Simulation summary

DFT (PBEsol) run on wurtzite InP [P63mc] finished: min. optical phonon freq. at Γ (imag. as negative) = 51.45 cm⁻¹, mean linear thermal expansivity at room temperature = 4.239 ×10⁻⁶ K⁻¹, basal-plane linear expansion coefficient α_⊥ at room temperature = 4.117 ×10⁻⁶ K⁻¹, linear expansion coefficient α_∥c at room temperature = 4.481 ×10⁻⁶ K⁻¹, mode-averaged Grüneisen parameter at room temperature = 0.571, C_p(300 K) = 45.34 J/(mol K) [measured: InP (F-43m): Grüneisen parameter 0.6 (high-temperature value, thermal expansion); InP (cubic, F-43m): linear thermal expansion coefficient 4.5 10⁻⁶/K, heat capacity 45.44 J/(mol K); InP (zincblende, F-43m): linear thermal expansion coefficient 4.5 10⁻⁶/K (298 K)]
DFT (PBEsol) run on alpha-NiS [P6₃/mmc] finished: min. optical phonon freq. at Γ (imag. as negative) = 94.15 cm⁻¹, mean linear thermal expansivity at room temperature = 14.10 ×10⁻⁶ K⁻¹, basal-plane linear expansion coefficient α_⊥ at room temperature = 14.02 ×10⁻⁶ K⁻¹, linear expansion coefficient α_∥c at room temperature = 14.27 ×10⁻⁶ K⁻¹, mode-averaged Grüneisen parameter at room temperature = 2.204, C_p(300 K) = 48.34 J/(mol K) [measured: NiS (R3m): linear thermal expansion coefficient 14.5 10⁻⁶/K (295 K), heat capacity 47.1 J/(mol K) (298.15 K, evaluated compilation)]
DFT (PBEsol) run on zinc-blende AlAs [F4̄3m] finished: mean linear thermal expansivity at room temperature = 3.906 ×10⁻⁶ K⁻¹, mode-averaged Grüneisen parameter at room temperature = 0.531, C_p(300 K) = 44.22 J/(mol K), S(298.15 K) = 55.30 J/(mol K) [measured: linear thermal expansion coefficient 5.2 10⁻⁶/K (300 K), Grüneisen parameter 0.66 (high-temperature value, thermal expansion), heat capacity 46.8 J/(mol K) (300 K, listed as cv), standard entropy 60.2 J/(mol K) (cubic, 298 K)]
DFT (PBEsol) run on cubic ZrOS finished: min. optical phonon freq. at Γ (imag. as negative) = 137.5 cm⁻¹, mean linear thermal expansivity at room temperature = 5.323 ×10⁻⁶ K⁻¹, mode-averaged Grüneisen parameter at room temperature = 1.027, C_p(300 K) = 62.10 J/(mol K), S(298.15 K) = 64.17 J/(mol K)
r2SCAN+rVV10, harmonic run on InSeI [R3m] finished: upper bound over lower bound of the lowest forbidden phonon frequency range (DFT-r2SCAN, 1 if there is none) = 1.43, DFT-r2SCAN zero point energy = 20.8 meV per atom, S_vib(298 K, r2SCAN) = 140.4 J/(mol K), constant-volume heat capacity at 298 K (r2SCAN, harmonic approximation) = 72.3 J/(mol K)
PET-OMAD-S (machine-learned potential) run on body-centered cubic Mo finished: mean linear thermal expansivity at room temperature = 5.530 ×10⁻⁶ K⁻¹, mode-averaged Grüneisen parameter at room temperature = 1.703, C_p(300 K) = 23.45 J/(mol K), S(298.15 K) = 29.19 J/(mol K) [measured: linear thermal expansion coefficient 5.2 10⁻⁶/K (bcc, 295 K), Grüneisen parameter 1.647 (derived from tabulated expansion, bulk modulus, density and specific heat), heat capacity 24.06 J/(mol K) (bcc, 298.15 K), standard entropy 6.83 cal/(mol K) (298 K, low-temperature calorimetry)]
a learned potential, harmonic, at constant volume, on a structure that the potential relaxed and DFT didn't run on LiH₃SeO₅ [P1] finished: harmonic vibrational heat capacity at T = 298 K using a machine-learning force field (MLFF) = 138 J/(mol K)
a learned potential, harmonic, at constant volume, on a structure that the potential relaxed and DFT didn't run on LiCoAs (lithium cobalt arsenide) [P4/nmm] finished: harmonic vibrational heat capacity at T = 298 K using a machine-learning force field (MLFF) = 66.6 J/(mol K)
PBEsol, quasi-harmonic to first order, at constant pressure, with the electrons' part, if any run on rock-salt LaSb [Fm-3m] finished: isobaric heat capacity C_p at room temperature (PBEsol) = 49.6 J/(mol K)
PBEsol, harmonic run on RuRh3Ga4 [Im-3m] finished: ω_upper/ω_lower for the first phonon band gap (PBEsol, 1 if none) = 1, ZPE (PBEsol) = 31.6 meV per atom, vibrational contribution to the entropy at T = 298 K from DFT-PBEsol = 255.2 J/(mol K), vibrational heat capacity at 298 K from PBEsol harmonic phonon calculations = 188.0 J/(mol K)
PET-OMat, harmonic, at constant volume, on a structure that the potential relaxed and DFT didn't run on Fe₇O₁₀ (iron oxide) [P1̄] finished: harmonic vibrational heat capacity at T = 298 K using a machine-learning force field (MLFF) = 335 J/(mol K)
self-consistent phonons (a learned potential corrected by PBEsol, on DFT's structure as the potential relaxed it when warm) run on intermetallic KMgBi [P4/nmm], temperature: 300 finished: S_vib(300 K) from SCPH with a PBEsol-corrected MLIP = 129.0 J/(mol K), temperature above which SCPH gives no imaginary phonon modes (PBEsol-corrected potential) = 0.0 K
DFT (PBE) run on rock-salt SrS [Fm3̄m] finished: mean linear thermal expansivity at room temperature = 14.54 ×10⁻⁶ K⁻¹, mode-averaged Grüneisen parameter at room temperature = 1.496, C_p(300 K) = 48.40 J/(mol K), S(298.15 K) = 69.90 J/(mol K) [measured: linear thermal expansion coefficient 14 10⁻⁶/K (rock salt, 298 K), heat capacity 48.7 J/(mol K) (298 K), standard entropy 68.2 J/(mol K) (298.15 K, evaluated compilation)]
r2SCAN, harmonic run on intermetallic LiPt₂Be [Fm3̄m] finished: upper bound over lower bound of the lowest forbidden phonon frequency range (DFT-r2SCAN, 1 if there is none) = 2.21, DFT-r2SCAN zero point energy = 52.1 meV per atom, S_vib(298 K, r2SCAN) = 102.8 J/(mol K)
PET-OMAD-S (machine-learned potential) run on B₂AlN₃ [P3m1] finished: min. optical phonon freq. at Γ (imag. as negative) = 232.4 cm⁻¹, mean linear thermal expansivity at room temperature = 2.794 ×10⁻⁶ K⁻¹, basal-plane linear expansion coefficient α_⊥ at room temperature = 3.497 ×10⁻⁶ K⁻¹, linear expansion coefficient α_∥c at room temperature = 1.388 ×10⁻⁶ K⁻¹, mode-averaged Grüneisen parameter at room temperature = 0.900, C_p(300 K) = 70.02 J/(mol K)
PBEsol, quasi-harmonic to first order, at constant pressure, with the electrons' part, if any run on La5Cu4P4O4Cl2 [I4/mmm] finished: isobaric heat capacity C_p at room temperature (PBEsol) = 439 J/(mol K)